Simulation summary

* TlGa3I4 in Cmmm: r2SCAN+rVV10 shifted to the HSE06 gap calculated absorption edge offset above E$_{g}$ 0.26 eV, threshold energy for direct absorption of 10 per micrometer 2.89 eV, direct absorption coefficient at 589 nm 0.92 per μm, ideal solar cell efficiency η (thickness L = 0.5 μm, direct absorption) 18.1 %
* Sr$_{2}$Ru$_{2}$Si$_{2}$C in C2/m: DFT (r2SCAN) nearest-neighbour Ru–C distance 1.87 Å, nearest-neighbour Ru–Si distance 2.37 Å, nearest-neighbour Sr–C distance 2.85 Å
* PuZn$_{2}$ in Fd$\bar{3}$m: DFT (r2SCAN) average volume per atom 18.8 A^3/atom [experimental value: volume 19.47 Å³/atom (diffraction)]
* La$_{2}$CuNiO$_{6}$ in R$\bar{3}$: r2SCAN+U plasma frequency ω$_{p}$ 2.80 eV, root mean square (RMS) electron velocity on the Fermi surface 5.04 ×10⁵ m/s, interconnect figure of merit ρλ 31.8 ×10⁻¹⁶ Ω m², lowest free-carrier plasma energy 2.79 eV, ω$_{p}$,max 2.82 eV, best-axis ρλ 31.5 ×10⁻¹⁶ Ω m²